First-principles data

NaHoIn$_{6}$ (space group P4/mmm, no. 123)
functional: PBEsol, at 300 K with vibrations
mean atomic volume at T = 300 K from the PBEsol functional with lattice vibrations: 24.56 A^3/atom

otavite (CdCO3) (space group R-3c)
functional: PBEsol, at 300 K with vibrations
mean atomic volume at T = 300 K from the PBEsol functional with lattice vibrations: 11.55 A^3/atom
experimental value: volume 11.39 Å³/atom (diffraction)

NaBa$_{2}$BiO (space group P4/mmm, no. 123)
functional: PBEsol, at 300 K with vibrations
mean atomic volume at T = 300 K from the PBEsol functional with lattice vibrations: 28.94 A^3/atom

Hg$_{3}$Tl$_{4}$ (space group I$\bar{4}$3d, no. 220)
functional: PBEsol, at 300 K with vibrations
mean atomic volume at T = 300 K from the PBEsol functional with lattice vibrations: 28.43 A^3/atom